Values from experiment

[measured] NaPr2RuO6 (P21/c, Z = 2, diffraction): unit-cell volume = 257.8 Å³
[measured] LaNb2CuClO7 (P4/mmm, Z = 1, powder, neutron diffraction): unit-cell volume = 177 Å³
[measured] Sm2Si2O7 (P41, Z = 8, diffraction): unit-cell volume = 1094 Å³
[measured] BaPb3 (R-3m, hexagonal axes, Z = 9, diffraction): unit-cell volume = 1180 Å³
[measured] C8H5BF3IO4 (P-1, 44 atoms per cell, 298 K, diffraction): unit-cell volume = 540.9 Å³
[measured] GeSe (Pnma, 8 atoms per cell, powder XRD): unit-cell volume = 181.9 Å³
[measured] Co2AsClO4 (P21/m, 16 atoms per cell, diffraction): unit-cell volume = 223.7 Å³
[measured] Zr3Zn2 (P42/mnm, Z = 4, single crystal, X-ray diffraction): unit-cell volume = 405.8 Å³